Computed values

rhombohedral SnTe2 (space group R-3m); optB86b-vdW; atomic volume 31 Å³ per atom
trigonal Sc2CuGeO5 (space group P3m1); rev-vdW-DF2; atomic volume 12 Å³ per atom
monoclinic TaMoV2GeSi (space group Pm); r2SCAN; atomic volume 14 Å³ per atom
orthorhombic VNiIr6 (space group Fmmm); r2SCAN; atomic volume 14 Å³ per atom
cubic Cs2RbBiTe3 (space group P2_13); r2SCAN+rVV10; atomic volume 47 Å³ per atom
triclinic C34H20CaO8 (space group P-1); r2SCAN+rVV10; atomic volume 13 Å³ per atom
monoclinic MgGa4O7 (space group C2/c); r2SCAN; atomic volume 12 Å³ per atom
rhombohedral PbTiO3 (space group R3c); PBEsol; atomic volume 12 Å³ per atom [measured: PbTiO3 (P4mm): volume = 12.62 Å³/atom (298 K, diffraction)]
Hg3NpSe2Cl6 (space group C2/m); r2SCAN+U; atomic volume 30 Å³ per atom
Nb5Mo4Al (space group P4/mmm); r2SCAN; atomic volume 17 Å³ per atom
SnSi4C5 (space group I-4); PET-OMAD-S+D3(BJ) (machine-learned potential); atomic volume 11 Å³ per atom
monoclinic ordered Zr0.6Ti0.4 (space group C2/c); r2SCAN; atomic volume 21 Å³ per atom